Computed values

Within phonons alone in r2SCAN, at 300 K, BaPdCu in P-6m2 (spin-orbit: if heavy) (remark: relaxed again to a volume 9% larger than its try's) is found to have a phonon contribution to the electrical resistivity at 300 K at the r2SCAN level, with any spin-orbit coupling (SOC) correction included of 11.86 μΩ cm and a r2SCAN electron mean free path at 300 K, including any spin-orbit correction of 16.7 nm.
Within r2SCAN, Ag6CuS4 in C2 is found to have a formation enthalpy of -0.1 eV atom⁻¹.
A scandium-site vacancy in Sc₂GeTe₄ in C2/m (in the growth that favours it most) was studied in r2SCAN+rVV10 with HSE06 band edges (remark: further charges may be stable), where its ΔE_f(q = 0) with the Fermi energy at the VBM equals 1.25 eV, its ΔE_f(q = -1) with the Fermi energy at the VBM equals 1.25 eV, its ΔE_f(q = -2) with the Fermi energy at the VBM equals 1.27 eV and its ΔE_f(q = -3) with the Fermi energy at the VBM equals 1.31 eV.
InGaO₃ (10-12) (P6₃/mmc)/Ag₃PS₄ (100) (Pmn2₁) was studied in r2SCAN+rVV10 with HSE06 band edges, where its hole barrier from the film into the substrate equals -2.26 eV and its electron barrier from the substrate into the film equals -1.26 eV.
CaLaBiO in P4/nmm was studied in r2SCAN+rVV10, where its average Bader charge of Ca equals 1.45 e, its average Bader charge of La equals 1.74 e, its average Bader charge of Bi equals -1.76 e and its average Bader charge of O equals -1.43 e.
Within r2SCAN+D4, Rb₂CaZn₂SeS₃ in Cm is found to have a low-frequency dielectric constant of 9.
Within r2SCAN+rVV10, HfCo₂Bi in Pmma (remark: the magnetic order is undecided) is found to have a maximum on-site magnetic moment of 1.75 Bohr magnetons, a μ_0M of 0.36 T, a magnitude of the spin polarization at the Fermi level of 36 % and a FM stabilisation energy against the most favourable competing order of 0.0 meV per magnetic atom.
Within r2SCAN+rVV10, HgCd₂Te₃ in Cmc2₁ is found to have a C44 of 10.9 GPa, a C55 of 10.8 GPa and a C66 of 12.1 GPa.
Ca₂SnS₃ in P-3m1 was studied in MACE-MPA-0 (machine-learned potential) (remark: without LO-TO splitting), where its highest Γ-point phonon frequency equals 295 1/cm.
Zr₇Pt₃ in P6₃mc was studied in r2SCAN, where its average Bader charge of Zr equals 1.12 e and its average Bader charge of Pt equals -2.61 e.
Within TM, Ta3VC4 in Pm-3m is found to have a mean atomic volume of 11 Å^3/atom.
Within PBEsol, the (11-20) surface of Ru2CoNi2Al3 in R3m (4.1 Å film) is found to have a surface energy per unit area of 2.3 J/m².
Within LDA, C2Cl4N3P in Cmcm is found to have an orientationally averaged effective hole mass (harmonic average) of 1.468 m_e.
Within r2SCAN+SOC, p-type conduction in pyrochlore lutetium stannate is found to have a Seebeck coefficient at 600 K and a carrier concentration of 1e+18 cm⁻³ of 816 uV/K, a Seebeck coefficient at 600 K and a carrier concentration of 1e+19 cm⁻³ of 617 uV/K, a Seebeck coefficient at 600 K and a carrier concentration of 1e+20 cm⁻³ of 420 uV/K and a Seebeck coefficient at 600 K and a carrier concentration of 1e+21 cm⁻³ of 227 uV/K.
2H-BaNiO3 in P63/mmc (temperature: 600, bands: hse06, carriers: electrons, doping: 19) was studied in r2SCAN's bands fitted to HSE06's (with spin-orbit coupling), where its band gap used in the calculation (HSE06 with spin-orbit coupling) equals 3.20 eV.
the MoIr₃(0001) surface in P6₃/mmc was studied in r2SCAN, where its vacuum work function equals 5.4 eV.
Within PET-OMAD-S (machine-learned potential), FeSbTe in P2₁/c (+2.25% uniaxial strain along [100], other dimensions held) is found to have a strain energy E_s of 6.177 meV per atom and an axial stress under uniaxial loading (tensile positive) of 4.322 GPa.
Within r2SCAN, WRh₂Ir in Ama2 (remark: metallic, and in good metals electrons carry most of the heat) is found to have a K/G of 2.00, a longitudinal wave velocity of 5.73 km s⁻¹, a speed of sound (transverse waves) of 3.14 km s⁻¹, an average elastic wave velocity v_m of 3.50 km s⁻¹, a Debye temperature (Θ_D) of 430 K and an amorphous limit of the lattice thermal conductivity of 1.1 W/m·K.
Ti₂AlB₂ in P4/mbm was studied in r2SCAN, where its V_zz(Ti) equals 3.29 ×10²¹ V/m², its asymmetry parameter η of the Ti EFG tensor equals 0.76, its magnitude of e²qQ/h at the Ti site equals 19.6 MHz, its highest NQR transition frequency for Ti equals 3.95 MHz, its V_zz(Al) equals -0.23 ×10²¹ V/m² and its asymmetry parameter η of the Al EFG tensor equals 0.00.
Within r2SCAN, Ti₇Rh in Immm is found to have a V_zz(Rh) of -5.94 ×10²¹ V/m² and an asymmetry parameter η of the Rh EFG tensor of 0.38.
Within MACE-MPA-0 (machine-learned potential), IrCo₃Ag in R3m is found to have a mean atomic volume of 13 Å^3/atom.
As measured, Ag3AsS3 (R3c) has a smallest direct gap of 2.17 eV (optical absorption), a band gap of 2.0 eV (approximate) and a density of 5.6 g/cm³ (proustite, specific gravity, rounded). proustite silver thioarsenite was studied in HSE06, where its calculated E_g^dir equals 2.59 eV, its calculated E_gap with SO coupling equals 2.07 eV, its mass per unit volume equals 5.17 g/cm3 and its energy above the lowest-energy combination of other phases equals 9 meV per atom.
Hf₂Au in I4/mmm was studied in r2SCAN, where its C11 equals 233 GPa, its C12 equals 79.9 GPa, its C13 equals 120 GPa, its C33 equals 191 GPa, its C44 equals 90.1 GPa and its C66 equals 54.2 GPa.
BaNiRuO₆ in C2 was studied in r2SCAN+U and HSE06 (remark: has imaginary modes), where its optical dielectric constant equals 6.51, its optical refractive index equals 2.55, its birefringence Δn equals 0.941, its below-bandgap Fresnel reflectance equals 0.191, its electronic polarizability α_e equals 19.7 Å³ per formula unit and its highest LO frequency of the IR-active modes equals 746 1/cm.